Calculated properties

* B8CrV11 (space group P2/m): r2SCAN ε′(633 nm) 2.9, dielectric loss factor ε″ at 633 nm wavelength 24
* diamond cubic Si (space group Fd-3m): optB88-vdW atomic volume 20.5 Å³ per atom; vs lab value: volume = 20.02 Å³/atom (298 K, diffraction)
* LiNiAmF6 (space group P-31c): r2SCAN+U shifted to the HSE06 gap refractive index n (λ → ∞) 1.52, high-frequency dielectric constant 2.32, 589 nm refractive index 1.53, birefringence in the long-wavelength limit 0.014, double refraction for 589 nm light 0.015, Vd 71
* Ca5PtAg4 (space group P4/mmm): r2SCAN CIELAB lightness L* 86, CIELAB a* -2, b* (CIELAB color) 13, CIELAB chroma C* 13
* Sc4CoNi2 (space group R-3m): r2SCAN rigidity modulus 43 GPa, E 111 GPa
* Bi4O11V2 (space group Cm): r2SCAN shifted to the HSE06 gap refractive index n at 16° from [100] (λ = 589 nm) 2.40, n (λ = 589 nm, E at 14° to c) 2.43, refractive index for 589 nm light polarised parallel to the b-axis 2.43; vs lab value: Bi2VO5.5 (alloy): refractive index = 2.42 (visible range, exact wavelength not stated; sol-gel film annealed at 650 C, spectroscopic ellipsometry)
* As6Cd2Ge3Zn (space group C2): HSE06 computed E_gap 0.00 eV
* CdF8Na2Tl (space group Pmmm): HSE06 computed band gap in one spin channel 5.02 eV
* Mg2N4SrW (space group Pmn21): r2SCAN rms vibrational amplitude of strontium along a single axis at T = 298 K 0.090 Å, rms vibrational amplitude of magnesium along a single axis at T = 298 K 0.081 Å, rms vibrational amplitude of tungsten along a single axis at T = 298 K 0.061 Å, rms vibrational amplitude of nitrogen along a single axis at T = 298 K 0.084 Å
* BaCaPb (space group P4/nmm), (101) surface, slab thickness = 4.4 Å: SevenNet-0 (machine-learned potential) γ_surf 0.37 J m⁻²
* lacunar spinel GaMo4Se8, (111) surface, Ga-terminated, with Se beneath, from the bulk band edges: HSE06 CBM depth below vacuum 5.25 eV
* tetragonal ZnGa2Se4 (100)/palmierite-type Ba3P2O8 (01-15): r2SCAN+rVV10 interface separation energy 0.285 J m⁻², minimum atom–atom distance between film and substrate 3.02 Å, interfacial dipole energy -0.336 eV
* IrSi64 (space group P-43m): r2SCAN Bader partial charge averaged over Ir sites -0.98 e, Bader partial charge averaged over Si sites 0.02 e
* CuK3O2 (space group P42/mnm): r2SCAN+U formation enthalpy -1.23 eV atom⁻¹
* HgMg3S4 (space group P-43m), small hole polaron: r2SCAN energy gain of the trapped state over the delocalized state 0.22 eV, energy level above the valence band maximum 1.17 eV, energy cost of the lattice distortion 0.95 eV
* La2NbO8Ta (space group C2), biaxially strained by -1.6% in the (100) plane: GW (G₀W₀@HSE06) computed E_gap 5.90 eV
* NbVCSe2 (space group P3m1): r2SCAN+rVV10 number of electrons in occupied 4d states per Nb atom 4.1, number of electrons in occupied 3d states per V atom 3.8, centroid of the occupied V 3d PDOS (EF = 0) -2.87 eV, number of electrons in occupied 2p states per C atom 3.3, centroid of the occupied C 2p PDOS (EF = 0) -4.43 eV, number of electrons in occupied 4p states per Se atom 4.3
* BaGeNa2SSe3 (space group Cm), biaxially strained by -1% in the (001) plane: HSE06 longest Se–neighbour distance in the first coordination sphere 2.362 Å, (001) out-of-plane strain 1.310 %
* theta-alumina, complex formed by a substitutional N impurity at the O site and an O monovacancy: r2SCAN E_bind (isolated defects minus complex) for N_O[+] + V_O[2+] -> (N_O–V_O)[3+] -0.89 eV, E_bind (isolated defects minus complex) for N_O[−] + V_O[2+] -> (N_O–V_O)[+] 1.58 eV, E_bind (isolated defects minus complex) for N_O[−] + V_O[0] -> (N_O–V_O)[−] 0.23 eV
* F6FeFrMg (space group Imma): r2SCAN+U Vzz at the Fr nucleus 1.78 ×10²¹ V/m², EFG asymmetry parameter η at the Fr site 0.04, Vzz at the Mg nucleus -1.39 ×10²¹ V/m², EFG asymmetry parameter η at the Mg site 0.02, size of the Mg NMR quadrupolar coupling CQ 6.70 MHz, max. NQR freq. (Mg) 2.01 MHz
* ErGa3Pt4Sr2 (space group P-4m2): PBEsol formation enthalpy -0.87 eV atom⁻¹
* Mg2PdZn3 (space group R-3m): r2SCAN 400–700 nm absorption cross section per volume of a sphere in water in the small-particle limit 16 μm²/μm³, 700–1350 nm absorption cross section per volume of a sphere in water in the small-particle limit 3.8 μm²/μm³
* amorphous Si34Nb33Ta28Pb5 oxide: r2SCAN+rVV10 (remark: a learned potential made the glass) constant-volume specific heat (harmonic approximation, 500 K) 0.504 J/g·K, constant-volume specific heat (harmonic approximation, 600 K) 0.527 J/g·K
* CoScSi3 (space group I4mm): r2SCAN density of states at the Fermi level 0.29 per eV per atom
* barylite-1O (BaBe2O7Si2): r2SCAN elastic tensor component C44 65.1 GPa, elastic tensor component C55 71.0 GPa, elastic tensor component C66 66.6 GPa
* Pt2Sc3Zn (space group P-3m1): r2SCAN intraband plasma frequency 4.08 eV, Fermi-surface rms average of vF 4.53 ×10⁵ m/s, product of electrical resistivity ρ and carrier mean free path λ 14.2 ×10⁻¹⁶ Ω m², lowest plasma frequency ωp 3.71 eV, plasma frequency along the direction where it is highest 4.25 eV, ρλ product along the best axis 13.2 ×10⁻¹⁶ Ω m²
* C18H16Cl2N4O2S2 (space group P-1): r2SCAN+rVV10 computed direct gap Eg^dir 2.67 eV
* Ga2Hf2W (space group P4/mbm): r2SCAN interband ε2 at 0.5 eV 27, interband ε2 at 0.75 eV 31, interband ε2 at 1 eV 23, interband ε2 at 1.25 eV 22, interband ε2 at 1.5 eV 19, interband ε2 at 2 eV 11
* Mg2Pd8Ta (space group C2/m): r2SCAN density of states at the Fermi level 0.51 per eV per atom
* NiAs-type niobium monosulfide (space group P63/mmc), atoms initially in the NiAs-type arrangement: HSE06 mean density of states in a window of roughly ±0.2 eV centred on EF 0.509 states/eV per atom, average vF 7.296 10⁵ m/s
* TaS2 contact to 1L ZrS3: r2SCAN+rVV10 with HSE06 band edges (remark: this method failed a lab check: a barrier's change between two contacts, against spectra) Schottky barrier to the conduction band 1.35 eV, Schottky barrier to the valence band 0.672 eV
* Ag2Ba2F2STe (space group P4mm), electrons as charge carriers: HSE06 + SOC Seebeck coefficient at 300 K and a carrier concentration of 1e+18 cm⁻³ -359 uV/K, Seebeck coefficient at 300 K and a carrier concentration of 1e+19 cm⁻³ -174 uV/K, Seebeck coefficient at 300 K and a carrier concentration of 1e+20 cm⁻³ -51 uV/K